Computed values

crystal & symmetry & method & cell volume per atom [A^3/atom] & lab value \\
\hline
Y$_{2}$S$_{3}$ & #70 & r2SCANh & 26.0 & Y2S3 (P21/m): volume 23.57 Å³/atom (293 K, diffraction) \\
LaY$_{2}$Sb$_{2}$ & #127 & r2SCAN+rVV10 & 29.3 & - \\
K$_{2}$MnBr$_{4}$Cl$_{2}$ & #139 & r2SCAN+U+rVV10 & 27.7 & - \\
Ge$_{4}$SSe$_{3}$ & #6 & r2SCAN+rVV10 & 23.0 & - \\
ZrTi$_{3}$N$_{4}$ & #47 & PET-OMat-S (machine-learned potential) & 10.3 & - \\
Cu$_{2}$HgGeSe$_{3}$Te & #38 & PBEsol & 24.1 & - \\
KCo$_{2}$Se$_{2}$ & #139 & PBEsol & 18.9 & - \\
Ti3CdC2 & R-3m & r2SCAN & 13.3 & - \\